{"compound": "cubic LaIn3", "space_group": "Pm-3m", "method": "DFT-PBEsol", "mean atomic volume [Å³ per atom]": 26.0}
{"compound": "cubic ZnSe", "system": "+2% [111] uniaxial strain", "method": "DFT-PBE", "mean atomic volume [Å³ per atom]": 24.5, "measured": "unstrained ZnSe (F-43m): volume 22.76 Å³/atom (diffraction)"}
{"compound": "rhombohedral InCrO3", "space_group": "R3c", "method": "r²SCAN+U", "mean atomic volume [Å³ per atom]": 11.0}
{"compound": "tetragonal FeMo2O4", "space_group": "I41/amd", "method": "r²SCAN+U", "mean atomic volume [Å³ per atom]": 12.2}
{"compound": "hexagonal MoOsB2C", "space_group": "P63mc", "method": "DFT-PBE", "mean atomic volume [Å³ per atom]": 9.6}
{"compound": "monoclinic HgCdAsI", "space_group": "P2/m", "method": "r²SCAN+rVV10", "mean atomic volume [Å³ per atom]": 33.0}
{"compound": "tetragonal HfNbC2", "space_group": "P4/mmm", "method": "DFT-PBEsol", "mean atomic volume [Å³ per atom]": 11.6}
{"compound": "K2Co2O5", "space_group": "C2/m", "method": "r²SCAN+U", "mean atomic volume [Å³ per atom]": 14.8}
{"compound": "rhombohedral NiUF6", "space_group": "R-3", "method": "r²SCAN+rVV10", "mean atomic volume [Å³ per atom]": 14.0}
{"compound": "Li2O", "space_group": "Fm-3m", "system": "at 2.5 GPa", "method": "DFT-PBEsol", "mean atomic volume [Å³ per atom]": 7.8, "measured": "Li2O (Fm-3m) at ambient pressure: volume 8.23 Å³/atom (diffraction)"}
{"compound": "ScOsB2", "space_group": "Pnma", "method": "DFT-PBE", "mean atomic volume [Å³ per atom]": 11.4}
{"compound": "monoclinic LaCrO4", "space_group": "P21/c", "method": "DFT-r2SCAN", "mean atomic volume [Å³ per atom]": 13.7}